DFT results

formula & space group & system & functional & mean atomic volume [Å3/atom] & observed \\
\hline
cubic MgPo & F$\bar{4}$3m & - & PET-MAD-S 1.6 (machine-learned potential) & 37 & - \\
(C6H4O2)(C6I2F4) & P-1 & - & r2SCAN+rVV10 & 13 & volume 14.75 Å³/atom (296 K, diffraction) \\
monoclinic calcium yttrium zirconium nitride (Ca$_3$YZr$_2$N$_6$) & C2/m & - & r2SCAN meta-GGA & 14 & - \\
trigonal Nb$_6$C$_5$N & P$\bar{3}$1m & -1.5% biaxial strain in the (0001) plane & r2SCAN meta-GGA & 11 & - \\